First-principles data

When Sc9Bi3C2N (space group P-3m1) is calculated with HSE06, the heat of formation is -0.86 eV atom⁻¹. When N$_2$H$_8$VO$_8$P$_2$ (space group P4bm) is calculated with r²SCAN+U+rVV10 (remark: has imaginary modes), the most negative vibrational frequency of the lattice is -196 cm-1, the maximum phonon frequency is 3539 cm-1 and the maximum ω$_{LO}$(Γ) is 3539 cm-1. We ran r²SCAN+rVV10 on AuBa$_2$Sb$_2$ (space group C2/m) and found that its DOS(E$_F$) is 0.049 per eV per atom. When GeSi$_5$C$_5$Sn (space group P3m1) ((0001)-plane biaxial strain: +1.6%) is calculated with PBEsol (remark: without LO-TO splitting), the top zone-centre optical mode is 855 cm-1. When amorphous 40.8Al$_2$O$_3$·59.2TiO$_2$ is calculated with r²SCAN+rVV10 (remark: a learned potential made the glass), the average Al Born effective charge Z* is 3.07 e, the average O Born effective charge Z* is -2.18 e and the average Ti Born effective charge Z* is 4.59 e. We ran PBEsol on half-Heusler ZnLiAs (space group F$\bar{4}$3m) and found that its calculated band gap E$_g$ is 0.68 eV. In the lab, it shows a band gap of 1.51 eV (300 K, optical absorption edge). When Al (001)/YF$_3$ (001) is calculated with r²SCAN+rVV10 (remark: this method failed a lab check: a work of adhesion's change between two substrates), the ideal work of separation is 0.53 J/m^2, the min(W$_{sep}$, 2γ_metal) is 0.53 J/m^2 and the wetting angle is 124 deg. We ran r2SCAN on WAg$_2$Ba$_2$Te$_5$ (space group P1) and found that its ρ is 6.58 g/cm³, its energy relative to competing phases is 47 meV per atom, its atomisation energy per atom is 3.79 eV atom⁻¹ and its electronic DOS g(E$_F$) is 0.08 per eV per atom. When Ba$_3$La$_2$C$_5$O$_{15}$F$_2$ (space group C2/m) is calculated with r²SCAN shifted to the HSE06 gap, the zero-frequency electronic refractive index is 1.69, the high-frequency dielectric constant ε$_∞$ is 2.86, the n(589 nm) is 1.71, the long-wavelength Δn is 0.136, the Δn at 589 nm is 0.143 and the reciprocal dispersive power is 68. When Mo$_2$NaCs$_3$O$_8$ (space group P$\bar{3}$m1) is calculated with r²SCAN+rVV10, the heat of formation is -2.31 eV atom⁻¹. As measured, Mo2NaCs3O8 (P-3m1) has a formation enthalpy of -3000 kJ/mol for Mo2NaCs3O8 (glaserite type, powder, 298.15 K, solution calorimetry in 2 M HNO3). When Yb$_2$BaO$_4$ (space group Pnma) is calculated with HSE06, the calculated band gap E$_g$ is 4.54 eV. We ran PBEsol on a (100) slab of Ni$_3$Sr$_2$ (space group Immm) (film thickness 6.3 Å) and found that its workfunction is 2.84 eV. When amorphous 41.8Al$_2$O$_3$·58.2ZrO$_2$ is calculated with r²SCAN+rVV10 (remark: a learned potential made the glass), the harmonic lattice specific heat C$_V$ at 500 K is 0.721 J/g·K and the harmonic lattice specific heat C$_V$ at 600 K is 0.753 J/g·K. We ran r2SCAN on hafnium on the germanium site next to yttrium on the germanium site in alpha-quartz GeO$_2$ (remark: Hf_Ge–Y_Ge(-1) is lower with its parts further apart; Y_Ge can rearrange into a lower defect) and found that its E$_{bind}$ (isolated defects minus complex) for Hf$_\text{Ge}^{×}$ + Y$_\text{Ge}$′ ⇌ (Hf$_\text{Ge}$–Y$_\text{Ge}$)′ is -0.20 eV. We ran PBEsol+U on RhPtCa$_2$O$_6$ (space group C2/m) (remark: without LO-TO splitting) and found that its top zone-centre optical mode is 666 cm-1. When CoSi on Si(001), with segregated Te is calculated with r2SCAN, the interfacial energy is 1.61 J/m^2.